Simulation summary

compound  symmetry  case  experiment  theory  remark  result
As0.35Sb0.12Te0.53 glass  -  -  -  r2SCAN with HSE06's shift  a learned potential made the glass  index of refraction (n) for 1550 nm light 4.580
pyrite-type NiS2  -  -  -  PBE0  -  c33 180 GPa; c44 66.7 GPa; c66 66.7 GPa
Ag2CuZnF6  P21/c  -  -  DFT-r2SCAN  -  bulk modulus K 80 GPa
farringtonite-type Co3P2O8  P21/c  -  bulk modulus = 75 GPa (farringtonite-type monoclinic, 300 K, high-pressure powder XRD)  r2SCAN+U  -  first-order pressure coefficient of the electronic gap -9.4 meV/GPa; calculated dE_g/d ln V 0.76 eV; calculated derivative of the smallest direct gap with respect to ln V 0.76 eV; d ln M/d ln V 0.02; bulk modulus of elasticity 80.8 GPa
ZnBiAg2F8  P2/m  -  -  DFT-r2SCAN  -  volume 14.1 A^3/atom
Fe3N3H2  Cmcm  -  -  DFT-r2SCAN  -  maximum local magnetic moment 3.23 μ_B; μ_0M 0.00 T
Zr2Ta3Cr  R-3m  -1.2% uniaxial strain along [1-100]  -  PET-OMAD-S (machine-learned potential)  -  total energy per atom referenced to zero strain 0.858 meV atom⁻¹; axial stress under uniaxial loading (tensile positive) -1.262 GPa
Cu4Ca3  R-3  point defect Ag_Cu (site 1 of 3), 1 in 16  -  DFT-PBEsol  -  lattice parameter along the a axis 13.57 Å; length of lattice vector c 5.374 Å; average of the 8 shortest interatomic distances from the doping site 2.884 Å; relative change in volume per atom 1.116 %